Computed values

At the r²SCAN0 level, CdYb2S4 (No. 227) shows a spin magnetic moment of Yb of 0.99 μ_B.

Experiment gives Ti2Yb2O7 (Fd-3m) an ordered moment of 0.95 μB (for Yb, at 0.06 K, by neutron diffraction, on a powder). At the HSEsol level, pyrochlore Ti2Yb2O7 shows a spin magnetic moment of Yb of 0.97 μ_B.